Computed values

Task: estimate the r2SCAN+U result for monoclinic Y$_{5}$Mo$_{2}$O$_{12}$ in C2.
Answer: average volume per atom 13 Å3/atom
Experiment gives Y5Mo2O12 (C2/m) a volume of 13.10 Å³/atom (diffraction).

Task: estimate the HSE06+SOC result for electrons in Be2(BO3)F in R-3c.
Answer: S (300 K, doping 1e+18 cm⁻³) -432 uV/K, S (300 K, doping 1e+19 cm⁻³) -239 uV/K and S (300 K, doping 1e+20 cm⁻³) -83 uV/K

Task: estimate the PBEsol result for YGa2 in P6/mmm.
Answer: compression modulus 82 GPa

Task: estimate the HSE06+SOC result for electrons in SrHfTeO6 in P-31c.
Answer: S (600 K, doping 1e+18 cm⁻³) -549 uV/K, S (600 K, doping 1e+19 cm⁻³) -353 uV/K, S (600 K, doping 1e+20 cm⁻³) -174 uV/K and S (600 K, doping 1e+21 cm⁻³) -59 uV/K

Task: estimate the r2SCAN+D3(BJ) result for orthorhombic Hf$_{3}$GeO$_{8}$ in Pmmm.
Answer: average volume per atom 12 Å3/atom

Q: What does PBEsol+DMFT at 600 K give for orthorhombic MnAlB$_{3}$O$_{7}$ in Cmme (double counting: following, bands: pbesol, kelvin: 600)?
A: The magnetic-ion share of the DMFT DOS at the gap edge where that share is smaller (0 if gapless or if a wide band sets the gap) is 27 %.

Task: estimate the r2SCAN result for monoclinic La$_{8}$Cu$_{2}$In in C2/m.
Answer: E$_{form}$ -0.2 eV atom⁻¹

Task: estimate the r2SCAN+rVV10 result for tetragonal Y$_{8}$SiBi$_{5}$ in I$\bar{4}$.
Answer: E$_{form}$ -0.9 eV atom⁻¹